According to r2SCAN, ScZr3N (P21/c) has a net magnetization of 0.088 T and a P(EF) of -21 %.
At the r2SCAN level, TiBeSi (P-6m2, no. 187) shows an E_form of -0.55 eV atom⁻¹.
According to r²SCAN+rVV10 with HSE06 band edges, a substitutional potassium impurity at the barium site in BaYAgSe3 (Cmcm, no. 63) (in the growth limit that most favours this defect) has a charge-state 0 formation energy (EF at the VB maximum) of 0.69 eV and a charge-state -1 formation energy (EF at the VB maximum) of 0.72 eV.
At the PBEsol level, the (11-20) surface of Cr2ZnC (R-3m) (4.2 Å film) shows a theoretical energy gap of 0.00 eV.
At the PBEsol level, KLiSn4Br10 (I422, no. 97) shows a theoretical minimum direct band gap of 2.216 eV.
At the r2SCAN level, tetragonal Ni3P shows a (ρλ)_max (worst transport axis) of 26.9 ×10⁻¹⁶ Ω m².
At the PET-OMat-S (machine-learned potential) level, CsLiCdTeSe (C222_1, no. 20) shows a transverse wave speed cT in a polycrystalline solid of 1.315 km/s and a Debye temperature (elastic) of 136.8 K.
At the r2SCAN level, the (10-10) surface of Pd2Te3 (P-3m1) (3.5 Å film) shows a N(E) within ~0.2 eV of EF of 0.251 states/eV per atom.
According to r²SCAN+rVV10, gamma-GeSe (P6_3mc, no. 186) (300 K) has a lattice thermal conductivity of 5.3 W/m·K, a lattice thermal conductivity κl in the absence of isotopic disorder of 5.5 W/m·K, a lattice thermal conductivity of a polycrystal with 100 nm grains of 3.8 W/m·K, a phononic thermal diffusivity of 3.2 mm²/s, a CV/V of 1.67 MJ/(m³ K) and a heat-capacity-weighted anharmonic phonon linewidth as a percentage of frequency of 1.5. Experiment gives GeSe (P63mc) a thermal conductivity of 2.3 W/(m K) (single crystal, doped, in the basal plane, 295 K, less the electrons' part, optothermal Raman).
According to r²SCAN+rVV10 with HSE06 band edges, a substitutional selenium impurity at the bromine site in PbIBr (Pnma, no. 62) (in the growth limit that most favours this defect) has a charge-state +3 formation energy (EF at the VB maximum) of -0.74 eV, a charge-state +2 formation energy (EF at the VB maximum) of 0.02 eV, a charge-state +1 formation energy (EF at the VB maximum) of 0.49 eV and a charge-state -1 formation energy (EF at the VB maximum) of 2.20 eV.
At the r²SCAN+U level, Bi2CoPd3O8 (P-1, no. 2) shows a DOS(EF) (with SOC) of 0.21 per eV per atom.
According to r2SCAN, orthorhombic PtSi (Pnma, no. 62) has a shear modulus μ of 76 GPa and a Young's modulus of 202 GPa.
At the Boltzmann equation in r²SCAN level, ZnInAsTe (R3m, no. 160) shows an off-diagonal fraction κOD/κL at 300 K (BTE, r2SCAN) of 0.57 %, a maximum-to-minimum directional phonon thermal conductivity ratio at 300 K from the r²SCAN functional of 1.24, a lowest directional κL at 300 K (r2SCAN) of 10.14 W/m·K, a mean relative phonon linewidth at 300 K (r2SCAN) of 1.5 % and a BTE-calculated mean phonon thermal conductivity κph at 300 K using the r²SCAN functional of 11.77 W/m·K.
According to PBEsol, Al4NPAs2 (Amm2, no. 38) has a softest optical mode frequency at q = 0 (negative if unstable) of 76.89 cm-1.
According to r²SCAN+U shifted to the HSE06 gap, double perovskite Sr2ErMoO6 has a refractive index at 589 nm approximately along c* of 1.36, a nb(589 nm) of 1.82 and a real part of the refractive index at 589 nm with the electric field 4° off the a axis of 1.90.
At the HSE06 level, an oxygen–gallium divacancy in beta-Ga2O3 (C2/m, no. 12) (remark: a lower state of v_Ga–v_O(+2) may be missing; v_Ga–v_O can rearrange into a lower defect; shallow levels aren't counted) shows a q_max (most positive stable charge) of 2 e.
At the r2SCAN level, BaLaZn10 (Pmmm) shows an average volume of barium atoms by Bader partitioning of 25.6 Å^3, an average volume of lanthanum atoms by Bader partitioning of 22.9 Å^3 and an average volume of zinc atoms by Bader partitioning of 17.6 Å^3.
According to r2SCAN, silicon aluminum oxynitride glass (Si0.67Al0.33O1.076N0.506) (remark: a learned potential made the glass) has a theoretical band gap including tail states of 3.756 eV.
At the r2SCAN level, Y3Mg3CuGaAl (P-6) shows a Re εr at 633 nm wavelength of -7.2 and an imaginary part of the dielectric function at 633 nm of 22.
According to r2SCAN, CaScP (I4/mmm, no. 139) has an average interband dielectric loss factor ε″ over the 800–2500 nm band of 8.5.
According to r²SCAN+rVV10 shifted to the HSE06 gap, AgAlGeSe4 (I-4, no. 82) has a long-wavelength limit of the optical refractive index n∞ of 2.56, a high-frequency relative permittivity of 6.57, a n(589 nm) of 2.81, a long-wavelength birefringence of 0.050, a birefringence at 589 nm of 0.029 and a threshold energy for direct absorption of 1 per micrometer of 2.61 eV.
According to r²SCAN+U+rVV10, C3H7MnNO6 (Pna21) has a ∂Eg/∂p of -115 meV/GPa, a theoretical bandgap volume deformation potential αV of 3.45 eV, a theoretical V(∂Eg^dir/∂V) of 3.70 eV, a volume scaling exponent of the magnetic moment of 0.02 and an inverse volume compressibility of 30.1 GPa.
According to r²SCAN+SOC, RaGa2Br8 (C2/m, no. 12) has a valence-band spin splitting of 0.00 meV, a valence-band spin-splitting strength αv of 0.00 eV Å, an energy separation of the spin-split conduction bands of 0.00 meV and a conduction band spin splitting parameter αc of 0.00 eV Å.
At the r2SCAN level, Ta2Nb5Co6 (R-3m) shows a Curie-Weiss temperature θCW of -121 K.